LaBe₂B₂O₆F in Pmn2₁ by r²SCAN -> ion-clamped dielectric constant (r²SCAN) 3.37
Zn3IO5F3 in Cmmm by r²SCAN -> ion-clamped dielectric constant (r²SCAN) 3.61
Cs₆Ni₃As₂P₄ in Cmcm by r²SCAN -> ion-clamped dielectric constant (r²SCAN) 7.09
Cs₂CaCdCl₆ in Fm3̄m by r²SCAN -> ion-clamped dielectric constant (r²SCAN) 2.86
Bi₂SiO₅ (bismuth metasilicate) in Cmc2₁ by r²SCAN -> ion-clamped dielectric constant (r²SCAN) 4.45
AlPO₄ (aluminum phosphate) in P4̄3m by r²SCAN -> ion-clamped dielectric constant (r²SCAN) 2.96; vs observed: AlPO4 (P3221): electronic permittivity 2.32 (in the basal plane, optical value quoted from Weber's handbook)
CuIn₃P₂Te₂ in P4̄m2 by r²SCAN -> ion-clamped dielectric constant (r²SCAN) 11.65
Cd4TeSe3 in R3m by r²SCAN -> ion-clamped dielectric constant (r²SCAN) 6.95